When orthorhombic In<sub>2</sub>Co<sub>3</sub>Ge<sub>2</sub> (Immm, orthorhombic) is calculated with PBEsol+DMFT at 600 K with a fixed double counting, the spectral weight on magnetic ions normalised to the total at the poorer edge of the DMFT energy gap, assigned 0 if there is no gap or a broad band sets it is 0.00 % and the site-averaged persistent magnetic moment μ_Co in DMFT is 0.23 μB.

When YZn2Ge (P4/mmm) is calculated with SCAN+rVV10, the mean atomic volume is 18.1 Å³/atom.

We ran r²SCAN+rVV10 with HSE06 band edges on R-3m LaCuO2(11-20) on Cmcm TlI(001), fit 2 and found that its valence band offset (film relative to the substrate) is -0.139 eV and its conduction band offset (film relative to the substrate) is 1.43 eV.

We ran HSE06 on a random alloy of ScV0.75P0.25O4 (I41/amd) and found that its conduction band edge near k = (0, 0, 0.16) relative to the VBM is 4.45 eV.

When substitutional Li on the Ca site (Li<sub>Ca</sub>) in orthorhombic HfCa<sub>2</sub>O<sub>4</sub> (Pbam, orthorhombic) is calculated with r²SCAN with HSE06 band edges, the ZPL (e⁻ capture at q = 0) is 4.50 eV, the reorganisation energy λ for electron capture by a centre of charge 0 is 1.22 eV, the mean phonon energy of the q → q − 1 electron-capture transition with q = 0 is 49 meV, the lower bound on the HR factor for electron capture at charge 0 is 25.0, the classical NMP barrier (e⁻ capture, initial charge state 0) is 2.19 eV and the emission maximum assuming radiative electron capture by a center of charge 0 is 3.27 eV.

We ran r²SCAN+rVV10 with HSE06 band edges on substitutional O on the S site (O<sub>S</sub>) in monoclinic Bi<sub>2</sub>AsS<sub>2</sub> (C2/m, monoclinic) (Wyckoff 4i, x = 0.33, y = 0, z = 0.42, growth conditions giving the defect its lowest formation energy) and found that its midgap formation energy is 0.62 eV.

We ran r2SCAN on Mg2PdSn (Pmmn) and found that its plasma frequency ω<sub>p</sub> is 5.18 eV, its rms Fermi velocity ⟨v_F²⟩^(1/2) is 9.19 ×10⁵ m/s, its electrical resistivity times electron MFP is 17.7 ×10⁻¹⁶ Ω m², its ω<sub>p</sub>,min is 4.12 eV, its maximum plasma frequency is 5.98 eV and its product of bulk resistivity and mean free path (ρ<sub>0λ</sub>) along the optimal axis is 13.6 ×10⁻¹⁶ Ω m².

When clinopyroxene CoCaGe<sub>2</sub>O<sub>6</sub> is calculated with r²SCAN+U, the electron band mass is 0.40 mₑ.

We ran r²SCAN+rVV10 shifted to the HSE06 gap on RbLiPr₂S₄ (Cmcm, #63) (remark: 4f levels left out) and found that its computed E<sub>onset</sub> − E<sub>g</sub> is 0.43 eV, its photon energy hν at the 10 per micron onset of direct absorption is 3.39 eV, its linear absorption coefficient (direct transitions, 589 nm) is 0.00 per μm and its ideal solar cell efficiency for a 0.5 μm thick absorber with direct absorption only is 4.0 %.

When cubic Sn<sub>4</sub>Ru<sub>3</sub>Sb<sub>3</sub> (Im-3m, cubic) is calculated with r2SCAN, the G-modulus is 85 GPa and the modulus of elasticity is 208 GPa.

When YAgPd6O8 (Pm-3) is calculated with r2SCAN, the V<sub>zz</sub> at the Ag nucleus is 0.00 ×10²¹ V/m², the V<sub>zz</sub> at the Y nucleus is 0.00 ×10²¹ V/m², the V<sub>zz</sub> at the O nucleus is -11.0 ×10²¹ V/m², the electric field gradient asymmetry η at the oxygen nucleus is 0.00, the size of the O NMR quadrupolar coupling C<sub>Q</sub> is 6.83 MHz and the highest pure quadrupole resonance frequency of oxygen is 2.05 MHz.

When P212121 Ag2SiO3(001) on F-43m AlP(110) is calculated with r²SCAN+rVV10 with HSE06 band edges, the valence band offset (film relative to the substrate) is -0.12 eV and the conduction band offset (film relative to the substrate) is -0.36 eV.

When cubic HfW<sub>2</sub>(111) on top of orthorhombic Ag<sub>2</sub>SeO<sub>4</sub>(001) is calculated with r²SCAN+rVV10, the shortest distance across the interface is 1.92 Å and the interfacial dipole is -1.67 eV.

When Ag5IO6 (R-3c) is calculated with B3LYP, the unit cell dimension a is 6.076 Å and the length of lattice vector c is 32.899 Å. Experimentally, Ag5IO6 (R-3c) has a = 5.937, c = 32.147 Å (diffraction).

We ran HSE06+D3 on β-GaS (P63/mmc) (+2.25% shear strain between [1-100] and [11-20]) and found that its computed band gap E<sub>g</sub> is 2.45 eV. When unstrained GaS (P63/mmc) is measured, the band gap is 2.5 eV.

We ran PBEsol on monoclinic ordered Ga<sub>0.25</sub>Sc<sub>0.25</sub>In<sub>0.5</sub>N (Cm, monoclinic) (-2% (100) biaxial strain) and found that its minimum optical phonon frequency ω<sub>min</sub> at the Γ point (imaginary modes negative) is 123.4 cm⁻¹.

When PtNi2Si4 (R-3m) is calculated with MACE-MPA-0 (machine-learned potential), the minimum optical phonon frequency ω<sub>min</sub> at the Γ point (imaginary modes negative) is 78.17 cm⁻¹.

When monoclinic SnGa<sub>4</sub>Se<sub>7</sub> (Pc, monoclinic) (structure from r2SCAN with the rVV10 vdW correction) is calculated with evGW0, the computed smallest direct gap is 3.22 eV. As measured, it has a band gap of 2.55 eV.

We ran r2SCAN on orthorhombic Ag<sub>2</sub>Pd<sub>6</sub>Ni (Fmmm, orthorhombic) and found that its volume magnetization μ<sub>0M</sub> is 0.17 T and its spin polarization ratio at the Fermi level is -29 %.

We ran r²SCAN shifted to the HSE06 gap on Ba6Ca6Mg(CO3)13 (R3) and found that its photon energy hν at the 1 per micron onset of direct absorption is 7.25 eV, its computed E<sub>onset</sub> − E<sub>g</sub> is 0.58 eV, its photon energy hν at the 10 per micron onset of direct absorption is 8.12 eV, its linear absorption coefficient (direct transitions, 589 nm) is 0.00 per μm and its ideal solar cell efficiency for a 0.5 μm thick absorber with direct absorption only is 0.0 %.

When substitutional Sb on the Te site (Sb<sub>Te</sub>) (site 2 of 3) in a sheet of TaHf<sub>2</sub>S<sub>3</sub>Te<sub>3</sub> (1 out of 9) is calculated with r²SCAN-L, the mean density of states in a window of roughly ±0.4 eV centred on E<sub>F</sub> is 0.378 states/eV per atom.

When SbSi on top of amorphous HfO<sub>2</sub> is calculated with r2SCAN (remark: a learned potential made the glass; this method failed a lab check: effective work function on HfO₂), the effective work function is 4.096 eV.

When tetragonal Rh<sub>3</sub>VLa<sub>2</sub>As<sub>4</sub> (P-4m2, tetragonal) is calculated with r2SCAN, the largest sphere-integrated spin magnetisation is 2.10 μB.

We ran r2SCAN on the (001) face of orthorhombic Zn<sub>5</sub>Sr (Pnma, orthorhombic) (terminated by Zn over Zn and SrZn<sub>2</sub>) and found that its isotropic surface stress f (tensile positive) is 0.9 N/m.

We ran r²SCAN+U shifted to the HSE06 gap on rhombohedral Mn<sub>3</sub>Ag<sub>4</sub>O<sub>8</sub> (R32, rhombohedral) and found that its n<sub>o</sub>(589 nm) is 2.96 and its refractive index along the c axis at 589 nm is 2.95.

We ran r2SCAN on trigonal Ga<sub>3</sub>CuY<sub>2</sub> (P3m1, trigonal) and found that its Ga 4p orbital occupancy per atom is 2.4 and its gallium 4p band centre (filled states only, Fermi level at zero) is -2.70 eV.

When monoclinic RhSr<sub>4</sub>Cl<sub>3</sub> (P2/c, monoclinic) is calculated with r²SCAN+rVV10, the plasma frequency ω<sub>p</sub> is 0.57 eV, the rms Fermi velocity ⟨v_F²⟩^(1/2) is 1.64 ×10⁵ m/s, the electrical resistivity times electron MFP is 268 ×10⁻¹⁶ Ω m², the ω<sub>p</sub>,min is 0.42 eV, the maximum plasma frequency is 0.79 eV and the product of bulk resistivity and mean free path (ρ<sub>0λ</sub>) along the optimal axis is 155 ×10⁻¹⁶ Ω m².

When MoSi2-type PdTi<sub>2</sub> (600 K) is calculated with r2SCAN, the 100 × F<sub>cubic</sub>/F<sub>harmonic</sub> at classical thermal displacements is 17, the four-phonon percentage of the total scattering rate of heat-carrying phonons is 15 and the percent of lattice heat conduction due to interband phonon tunneling is 3.

When Ge13C (I-4m2) (+1% biaxial strain in the (001) plane) is calculated with PBEsol, the minimum optical phonon frequency ω<sub>min</sub> at the Γ point (imaginary modes negative) is 47.96 cm⁻¹.

When orthorhombic Ag<sub>3</sub>Zr (Pmmn, orthorhombic) is calculated with r2SCAN, the V<sub>zz</sub> at the Zr nucleus is 3.69 ×10²¹ V/m², the electric field gradient asymmetry η at the zirconium nucleus is 0.59, the size of the Zr NMR quadrupolar coupling C<sub>Q</sub> is 15.7 MHz and the highest pure quadrupole resonance frequency of zirconium is 4.44 MHz.

We ran r²SCAN + spin-orbit coupling on Sc2GeTe4 (C2/m) (remark: The undoped crystal's own electrons and holes change the coefficient by 10 μV/K or more up to 10¹⁹ per cm³ at 600 K and up to 10²⁰ at 900 K, and the second set's often at heavier doping and lower temperature too. Those values, of which some even have their sign reversed, hang on the gap, and on giving electrons and holes the same relaxation time. r2SCAN usually makes a gap too narrow. HSE06 gives these bands a gap of 0.66 eV) and found that its σ<sub>3</sub>/τ (undoped, 300 K) is 0.0019 ×10¹⁸ per Ω m s, its σ<sub>3</sub>/τ (undoped, 600 K) is 0.21 ×10¹⁸ per Ω m s and its σ<sub>3</sub>/τ (undoped, 900 K) is 1.2 ×10¹⁸ per Ω m s.

When orthorhombic CrGd<sub>2</sub>BaO<sub>5</sub> (Immm, orthorhombic) is calculated with r²SCAN+U, the volume magnetization μ<sub>0M</sub> is 1.11 T and the spin polarization ratio at the Fermi level is 14 %.